Simulation summary

We ran r2SCAN on lanthanum copper oxytelluride (LaCuOTe) [P4/nmm] and found that its static k value is 19.3.
We ran r2SCAN on SrZnF4 [I4_1/a] and found that its static k value is 10.4.
When CaZn3Se4 [Pm] is calculated with r2SCAN, the static k value is 9.2.
When neodymium dititanate (Nd2Ti2O7) [P2_1] is calculated with LDA, the static k value is 34.7. Experiment gives Nd2Ti2O7 (P21) a static permittivity of 36 (ceramic, microwave frequency).
When half-Heusler HfCoSb [F-43m] is calculated with r2SCAN, the static k value is 24.3.
We ran r2SCAN on Ga3AlN4 [Cm] and found that its static k value is 9.4.
We ran r2SCAN on cubic sodium tetraselenophosphate [I-43m] and found that its static k value is 11.3.
We ran r2SCAN on GaAlP2 [C2/m] (remark: doubtful) and found that its static k value is 11.4.
When C12H22CaO14 [C2] is calculated with r²SCAN and r²SCAN+rVV10, the static k value is 3.9.
We ran r2SCAN on LuBi2O4Br [P4/mmm] and found that its static k value is 23.0.
When Cd2SeS [Cmmm] is calculated with r²SCAN+D4, the static k value is 8.8.
We ran r²SCANh on Ca3MoO6 [P21/c] and found that its static k value is 28.9.
We ran r2SCAN on LiSr2ReN4 [P2_1/m] and found that its static k value is 13.1.
When K2CdSnS4 [I-4] (at p = 2 GPa) is calculated with r²SCAN+D3(BJ)-ATM, the static k value is 10.4.
When 15R-zinc monosulfide [R3m] (under uniaxial strain of -4.5% in the [1-100] direction, other dimensions fixed) is calculated with r2SCAN, the static k value is 8.0. Measurements on unstrained ZnS (F-43m) find a static permittivity of 8.32 (experimental value quoted from earlier work).
When strontium gallate (SrGa2O4) [P2_1/c] is calculated with B3LYP, the static k value is 10.3. When it is measured, the static permittivity is 9.2 (ceramic, microwave frequency, sintered at 1275 C).